| Compound | Space group | Case | Theory | Remark | Result | experiment |
|---|---|---|---|---|---|---|
| ordered In0.5Al0.5P | I-42d | p-type transport | HSE06 + SOC | - | Seebeck coefficient at 600 K (doping 1e+18 per cm³) 658 μV/K; Seebeck coefficient at 600 K (doping 1e+19 per cm³) 460 μV/K; Seebeck coefficient at 600 K (doping 1e+20 per cm³) 269 μV/K; Seebeck coefficient at 600 K (doping 1e+21 per cm³) 106 μV/K | - |
| cubic perovskite KO3Ta | - | - | B3LYP | - | bulk modulus 201 GPa | bulk modulus = 235 GPa (cubic perovskite, adiabatic) |
| wurtzite BeO | P63mc | - | HSE06+BSE | - | binding energy of the lowest direct exciton 0.921 eV; energy of the lowest bright exciton 8.717 eV; refractive index at 589 nm with excitons 1.785 | exciton binding energy = 175 meV (wurtzite), refractive index = 1.73 (wurtzite, at 589 nm, 293 K) |
| defect chalcopyrite CdGa2S4 | I-4 | - | r²SCAN | - | refractive indices for light polarised (across c) 2.317; refractive indices for light polarised (along c) 2.312 | refractive index = 2.3 (in the basal plane), refractive index = 2.3 (single crystal, at 500 nm, in the basal plane) |
| La4Zn3Bi8 | I-42m | (101) surface | r²SCAN | - | work function 3.7 eV | - |
| intermetallic BaMgInGa2 | I-4m2 | - | r²SCAN | - | bulk modulus 46 GPa | - |
| AsBiN | Cm | - | r²SCAN | - | r2SCAN gap without the coupling 0.43 eV | - |
| hafnium zirconium antimonide (HfZrSb) | I4/mmm | - | r²SCAN | - | theoretical band gap with spin-orbit coupling 0.00 eV | - |
| CaFeO6SnSr | F-43m | - | r2SCAN+U | - | states at the Fermi level per eV per atom of its element (Sr 4d) 0.002; states at the Fermi level per eV per atom of its element (Ca 3d) 0.001; states at the Fermi level per eV per atom of its element (Fe 3d) 0.30; states at the Fermi level per eV per atom of its element (Sn 5s) 0.002; states at the Fermi level per eV per atom of its element (Sn 5p) 0.028; states at the Fermi level per eV per atom of its element (O 2p) 0.17 | - |
| NbV2Co9 | P4/mmm | - | r²SCAN | - | reflectance (450 nm) 67 %; reflectance (550 nm) 65 %; reflectance (633 nm) 67 %; reflectance (650 nm) 67 % | - |
| β-(AlxGa1−x)2O3 (x = 0.25)/β-(AlxIn1−x)2O3 (x = 0.75) heterojunction grown on β-Al1.5In0.5O3(−201) | - | - | a dielectric-dependent hybrid + SOC | this method failed a lab check: barrier for holes | hole barrier from the first layer into the second 0.085 eV | - |
| zinc-blende CdS | - | shear strain of +2.25% between the [110] and [001] directions | DFT-LDA | - | electron effective mass 0.10 m_e | unstrained CdS (wurtzite, P63mc): electron mass = 0.21 m_e (300 K) |
| ZrFe5Al7 | Imm2 | - | r²SCAN | - | magnetic moment 0.8 μB/atom | - |
| LaNi2Sn2 | I4/mmm | - | r²SCAN | - | absorption of a small sphere in water (400 to 700 nm) 18 μm²/μm³; absorption of a small sphere in water (700 to 1350 nm) 11 μm²/μm³ | - |
| MgO6Si2Zn | C2/c | - | r²SCAN | - | field gradient Vzz (Mg) -1.41 ×10²¹ V/m²; field gradient's asymmetry (Mg) 0.24; quadrupole coupling size (Mg) 6.77 MHz; highest NQR line (Mg) 2.01 MHz; field gradient Vzz (Zn) -9.46 ×10²¹ V/m²; field gradient's asymmetry (Zn) 0.31 | - |
| intermetallic SrPdPtBi2 | P2_1/m | - | r2SCAN+rVV10 | - | magnetic moment 0.0 μB/atom | - |